DFT results

Compound  Symmetry  Case  Method  Remark  Result  measured
monoclinic SrGe2I6  #12  -2% isotropic strain within the (001) plane  rev-vdW-DF2  -  effective mass of electrons 0.43 m₀  -
amorphous SnGeTeSe (atomic ratio Sn:Ge:Te:Se = 11:24:27:38)  -  -  r2SCAN+rVV10  a learned potential made the glass; this method failed its lab check; its conductivities tend to be low  thermal conductivity (Allen-Feldman, 100 K) 0.132 W/(m K); thermal conductivity (Allen-Feldman, 150 K) 0.138 W/(m K); thermal conductivity (Allen-Feldman, 200 K) 0.141 W/(m K); thermal conductivity (Allen-Feldman, 250 K) 0.142 W/(m K); thermal conductivity (Allen-Feldman, 400 K) 0.143 W/(m K); thermal conductivity (Allen-Feldman, 500 K) 0.143 W/(m K)  -
tetragonal Bi2Cu2InO4Te2  #139  -  r2SCAN+rVV10  -  absolute value of the nuclear quadrupole coupling constant of copper 2.74 MHz; highest-frequency Cu NQR line 1.37 MHz; EFG tensor eigenvalue Vzz for In -0.06 ×10²¹ V/m²; EFG asymmetry parameter η at the In site 0.00; absolute value of the nuclear quadrupole coupling constant of indium 1.08 MHz; highest-frequency In NQR line 0.180 MHz  -
hexagonal Nb3Te4(10-10)/tetragonal Si3Ge(110) [diamond structure (100)]  -  -  r2SCAN+rVV10  -  minimum distance across the interface d_min 2.53 Å; interface dipole -1.18 eV  -
monoclinic Ag2MgSiSe3S  #8  -  r2SCAN+SOC  -  Seebeck coefficient S (undoped, DOS scattering, 900 K) -738 uV/K  -
Co5Ir3  Cmmm  -  DFT-r2SCAN  -  3d-projected local density of states at the Fermi level per eV per cobalt atom 0.79; 5d-projected local density of states at the Fermi level per eV per iridium atom 0.67  -
monoclinic Fe6Zn2Ga  #12  -  DFT-r2SCAN  -  net magnetization 1.68 μB/atom  -
NaCl-type ThP(100) on tetragonal ZnSnP2(100)  -  -  r2SCAN+rVV10 with HSE06 band edges  this method failed a lab check: a barrier's change between two metals on one substrate  Schottky barrier Φn 0.57 eV; Schottky barrier Φp 1.15 eV  -
Ni3Sb2Te2  C2/m  -  DFT-r2SCAN  -  (ρλ)_max (worst transport axis) 25.6 ×10⁻¹⁶ Ω m²  -
tetragonal CdIn4I6  #128  -  r2SCAN+rVV10  -  hole effective mass in the ab plane 0.93 m₀; hole effective mass along [001] 0.39 m₀  -
CoSi on CdTe(001)  -  -  r2SCAN with HSE06 band edges  this method failed a lab check: a barrier's change between two contacts on one III–V crystal; this method failed a lab check: a barrier's change between two nitrides or other such compounds on Si or Ge  Schottky barrier Φn 0.38 eV; Schottky barrier Φp 0.86 eV  -
hexagonal Ni6PtSb  #187  -  DFT-r2SCAN  -  unscreened intraband plasma energy 3.71 eV; minimum Drude plasma frequency over polarization directions 3.45 eV; lowest plasmon energy 14.96 eV; plasmonic FOM (−Re ε/Im ε) at 633 nm 0.44; αs (opaque sample) 33 %; luminous transmittance T_lum for a 10 nm thin film 23 %  -
tetragonal V4W4Cr  #139  -  DFT-r2SCAN  -  unscreened intraband plasma energy 6.30 eV; minimum Drude plasma frequency over polarization directions 6.03 eV; lowest plasmon energy 15.78 eV; plasmonic FOM (−Re ε/Im ε) at 633 nm 0.01; αs (opaque sample) 35 %; luminous transmittance T_lum for a 10 nm thin film 16 %  -
monoclinic LiTl3Pu2S6  #12  -  r2SCAN+rVV10  -  size of the spin moment per plutonium atom with spin-orbit interaction included 3.80 Bohr magnetons  -
trigonal InSb3F18  #165  -  r2SCAN+rVV10 and r2SCAN  -  wavenumber ν̃ of the most intense IR line 520 1/cm; maximum IR mode intensity 699 km/mol; total infrared absorption intensity 4175 km/mol; highest infrared-active longitudinal optical mode frequency 727 1/cm  -
orthorhombic LaYO3  -  Ag_i  r2SCAN, against HSE06's band edges  -  donor transition level below the conduction band minimum 2.23 eV; acceptor level position above Ev 4.08 eV; deepest defect transition level, from the nearer of the VBM and CBM 2.23 eV  -
monolayer PtSe2 on Ir(110)  -  -  r2SCAN+rVV10  the sheet didn't stay whole  unrelaxed W_sep 2.04 J/m2; sheet-to-surface distance 2.19 Å; WF of the contact 4.90 eV  -
hematophanite (Pb4Fe3O8Cl)  -  P = 3 GPa  DFT-r2SCAN  -  lattice parameter a 3.893 Å; cell length c 15.20 Å; volumetric mass density 8.361 g/cm³; mean distance to the closest neighbouring atom 2.167 Å  Pb4Fe3O8Cl (P4/mmm) at ambient pressure: a = 3.905, c = 15.252 Å (10 K, neutron powder diffraction); Pb4Fe3O8Cl (hematophanite, P4/mmm) at ambient pressure: density = 7.7 g/cm³
Pd9Bi2Sb  P4/mmm  -  DFT-r2SCAN  -  real part of the dielectric constant at a wavelength of 633 nm -7.4; ε″(633 nm) 35  -
orthorhombic ordered Mg0.5Cd0.5Se  #26  -  r2SCAN+rVV10  -  energy offset between the first and second valence bands 0.00 eV  -
monoclinic YAc(BO3)2  #15  -  DFT-r2SCAN  -  ΔEf -3.35 eV atom⁻¹  -
trigonal W2MoTe4Se2  #156  -  r2SCAN+SOC  -  conduction-electron spin splitting 18 meV  -
tetragonal In2GeTe4  #82  hole transport  r2SCAN+SOC  The undoped crystal's own electrons and holes change the coefficient by 10 μV/K or more up to 10¹⁸ per cm³ at 600 K and up to 10¹⁹ at 900 K, and the second set's often at heavier doping and lower temperature too. Those values, of which some even have their sign reversed, hang on the gap, and on giving electrons and holes the same relaxation time. r2SCAN usually makes a gap too narrow. HSE06 gives these bands a gap of 0.99 eV  highest power factor normalised by the relaxation time at 300 K 19 ×10¹⁰ W/(m K² s); highest power factor normalised by the relaxation time at 600 K 36 ×10¹⁰ W/(m K² s); highest power factor normalised by the relaxation time at 900 K 45 ×10¹⁰ W/(m K² s)  -
monoclinic Hg3TeSe2  #9  -  DFT-r2SCAN  -  modulus of elasticity in shear 14 GPa; modulus of elasticity in tension 37 GPa  -
CdBeTe2  Cm  -  r2SCAN+rVV10 shifted to the HSE06 gap  -  theoretical excess of the optical onset over the energy gap 0.22 eV; threshold energy for direct absorption of 10 per micrometer 3.26 eV; linear absorption coefficient (direct transitions, 589 nm) 0.00 per μm; ideal PCE at 0.5 μm absorber thickness (direct transitions only) 9.5 %  -
cubic Ti4C3N  #221  -  DFT-r2SCAN  -  lightness (L*) 69; CIELAB red-green coordinate a* 2; yellowness (b*) -6; C* (CIELAB color) 6  -
amorphous In–Zn–Ga–O (25.1 at.% In, 16 at.% Zn, 2.2 at.% Ga and 56.8 at.% O)  -  -  DFT-r2SCAN  a learned potential made the glass  total dielectric constant (electronic + ionic) 15.055  -
orthorhombic La4TiSn8  #25  -  DFT-r2SCAN  -  D(EF) 0.51 per eV per atom  -
cubic TaCoIrAl  #216  -  DFT-r2SCAN  -  average volume of tantalum atoms by Bader partitioning 12.8 Å3; average volume of cobalt atoms by Bader partitioning 13.4 Å3; average volume of iridium atoms by Bader partitioning 25.3 Å3; average volume of aluminum atoms by Bader partitioning 5.8 Å3  -
orthorhombic NiPd4Pt2  #65  -  DFT-r2SCAN  -  μ0M 0.24 T; spin polarization at the Fermi level -20 %  -
SrGeO3  P-1  Li on Sr's site, site 2i at 0.42 0.84 0.99  DFT-HSE06  further charges may be stable  (−1/0) defect level above the top of the valence band 0.83 eV; (−1/0) defect level below the bottom of the conduction band 4.42 eV  -
rhombohedral ordered ZnSe0.25S0.75  #160  conduction-band electrons  r2SCAN+SOC  -  Seebeck coefficient α for a doping density of 1e+18/cm³ at 300 K -276 uV/K; Seebeck coefficient α for a doping density of 1e+19/cm³ at 300 K -109 uV/K; Seebeck coefficient α for a doping density of 1e+20/cm³ at 300 K -28 uV/K  -